Computed values

Calculations on CaCd2Sb2 [C2/m, #12] with PET-OMAD-S (machine-learned potential) yield a mean linear thermal expansion coefficient at 300 K of 18.96 10⁻⁶/K, a mean Grüneisen parameter at 300 K of 1.685, a heat capacity at constant pressure at 300 K of 125.20 J/(mol K) and an entropy at 298.15 K of 229.45 J/(mol K).
With r2SCAN, we obtain for PtS [P42/mmc] a mean linear thermal expansion coefficient at 300 K of 3.901 10⁻⁶/K, a mean Grüneisen parameter at 300 K of 0.830, a heat capacity at constant pressure at 300 K of 43.32 J/(mol K) and an entropy at 298.15 K of 55.96 J/(mol K). As measured, PtS (P42/mmc) has a heat capacity of 43.4 J/(mol K) (298.15 K, evaluated table of thermochemical data) and a standard entropy of 55.1 J/(mol K) (cooperite, 298.15 K).